| crystal | space group | case | method | remark | result | lab value |
|---|---|---|---|---|---|---|
| BCoRe | Pnma | - | r²SCAN | - | mean interband ε2 from 800 to 2500 nm 50 | - |
| NbIr (101) grown on AlSb (110) | - | - | r2SCAN+rVV10 | this method failed a lab check: work of separation | work of separation 2.20 J/m² | - |
| rhombohedral BaTiO3 (11-20) grown on SnS (100) | - | - | r2SCAN+rVV10 | - | work of separation 0.49 J/m²; shortest distance across 2.37 Å; interface dipole -0.55 eV | - |
| Al3AuCo2 | P4/mmm | - | r²SCAN | - | site moments (Co) 0.93 μB | - |
| Mg3(BO3)2 | Pnnm | O vacancy, site 8h at 0.2 0.7 0.36, in the growth that favours it most | r2SCAN with HSE06 band edges | - | formation energy with Fermi level at valence band top (charge +2) -5.14 eV; formation energy with Fermi level at valence band top (charge +1) -1.19 eV; formation energy with Fermi level at valence band top (charge 0) 2.41 eV; formation energy with Fermi level at valence band top (charge -1) 8.65 eV; formation energy with Fermi level at valence band top (charge -2) 15.10 eV | - |
| In2SSe | P2/m | 1 + 1 superlattice | vdW-DF3-opt1 | doubtful: it relaxed to a cell whose proportions differ from the given one's by over 8% | mean electron mass 0.20 electron masses | - |
| CuMg5Pd4 | P4/mmm | - | r²SCAN | - | mean Bader basin volume (Mg) 5.6 Å³; mean Bader basin volume (Pd) 26.1 Å³; mean Bader basin volume (Cu) 23.9 Å³ | - |
| AgHfIn2 | P4/mmm | - | r²SCAN | - | mean Bader charge (Hf) 1.29 e; mean Bader charge (Ag) -0.64 e; mean Bader charge (In) -0.32 e | - |
| VOF | P21 | at 600 K | r2SCAN+U | - | lattice thermal conductivity 6.5 W/(m K); isotopically pure lattice thermal conductivity 6.5 W/(m K); lattice thermal conductivity in 100 nm grains 5.4 W/(m K); lattice thermal diffusivity 1.9 mm²/s; isochoric heat capacity 3.51 MJ/(m³ K); heat capacity weighted anharmonic linewidth percent of frequency 2.6 | - |
| AgCs2Se4V | Fddd | - | HSE | - | calculated band gap 2.01 eV | - |
| O7Rb2U2 | P21/c | - | r²SCAN | - | calculated least direct gap 2.09 eV; calculated band gap with spin-orbit coupling 1.59 eV | - |
| KNdTe3Zn | Cmcm | - | r²SCAN | 4f levels left out | calculated band gap 1.68 eV | - |
| BrRb | R3m | - | HSE | - | volume 42.5 Å³ per atom | BrRb (Fm-3m): volume = 40.65 Å³/atom (diffraction) |
| Pca21 ZrO2(110) on I-43d Bi4Si3O12(110) | - | - | r2SCAN+rVV10 | - | work of separation 1.46 J/m²; shortest distance across 2.01 Å; interface dipole 0.179 eV | - |
| BCo3In | Pm-3m | - | r²SCAN | - | colour CIELAB (L*) 76; colour CIELAB (a*) 0.00; colour CIELAB (b*) 12; colour CIELAB (C*) 12 | - |
| Ba3In2As4 | C2/m | - | r2SCAN+rVV10 | - | nearest neighbours (In–As) 2.58 Å; nearest neighbours (Ba–As) 3.21 Å | - |